crystal & symmetry & case & method & remark & result & lab value \\
\hline
CuBS2 & I-42d & - & r2SCAN & - & electronic permittivity by r2SCAN 7.78 & - \\
luzonite-type Ga$_{0.75}$Al$_{0.25}$As & - & - & PBEsol & - & calculated band gap 0.75 eV & Ga0.75Al0.25As (alloy, F-43m): band gap = 1.81 eV (film, 300 K, direct, reflectivity) \\
B2 nickel monoaluminide & Pm-3m, cubic & - & PBE & - & density of states within about 0.2 eV of the Fermi level 0.425 states/eV per atom; mean Fermi velocity 7.255 10⁵ m/s; shear modulus (Hill average) 71.77 GPa; Young's modulus (Hill average) 187.2 GPa; elastic constant C11 204.8 GPa; elastic constant C12 136.4 GPa & shear modulus = 71.5 GPa (polycrystal, 295 K), Young's modulus = 206 GPa (B2), C11 = 212 GPa (B2, single crystal, 298 K), C12 = 143 GPa (B2, single crystal, 298 K) \\
wurtzite cadmium(II) telluride & P6$_{3}$mc, hexagonal & - & LDA & - & calculated smallest direct gap 0.755 eV & CdTe (P63mc): band gap = 1.47 eV (film, UV-Vis absorption) \\
MnSiN2 & I-42d & - & r2SCAN & - & density 4.25 g/cm³; energy above competing phases 149 meV/atom; cohesive energy 5.27 eV/atom & MnSiN2 (β-NaFeO2 type, Pna21): density = 4.22 g/cm³ (directly measured, not X-ray) \\
La$_{2}$CuAuGa$_{4}$ & Amm2, orthorhombic & - & r²SCAN+rVV10 & - & density 8.11 g/cm³; energy above competing phases 27 meV/atom; cohesive energy 4.26 eV/atom; states at Fermi level 0.52 per eV per atom & - \\
Pt$_{5}$CdP & P4/mmm, tetragonal & - & r2SCAN & - & net magnetic moment 0.00 μB per atom & - \\
Ba2OIBr & Ima2 & - & r²SCAN+rVV10 & - & formation energy -2.62 eV per atom & - \\
Al$_{3}$AsSb$_{2}$ & P3m1, trigonal & - & LAK & - & formation energy -0.31 eV per atom & - \\
HfMoN$_{2}$ & P-6m2, hexagonal & - & PBEsol & - & elastic Debye temperature 507.3 K & - \\
ordered Sn$_{0.2}$Si$_{0.3}$Ge$_{0.5}$ & Cm, monoclinic & neutral germanium-on-silicon antisite (site 2 of 3), 30-atom cell, chemical potentials of the pure elements & LDA & doubtful: it includes the strain energy of another functional's geometry & formation energy -0.12 eV & - \\
Sb$_{2}$SeTe$_{2}$ & - & nanosheet, bilayer, 180° twist, Te on top of Sb & PBE+D3(BJ) & - & binding energy of the two layers 0.412 J/m² & - \\
PdPtS2 & P-4m2 & - & r2SCAN & - & formation energy -0.50 eV per atom & - \\
RbSbO$_{2}$ & C2/c, monoclinic & - & diffusion Monte Carlo on cohesion (with LDA's fixed nodes, against r²SCAN+rVV10) & - & correction by diffusion Monte Carlo to the cohesive energy -0.09 eV per atom & - \\
B2 CoFe & - & uniaxial [111] strain of +3%, laterally clamped & PET-OMat-S (machine-learned potential) & - & energy relative to the unstrained cell 10.27 meV/atom; uniaxial stress, positive in tension 9.160 GPa & - \\
BiSbS3 & - & sheet, two layers, turned 180°, S over Bi & PET-MAD-S 1.6+D3(BJ) (machine-learned potential) & - & binding energy of the two layers 0.336 J/m² & - \\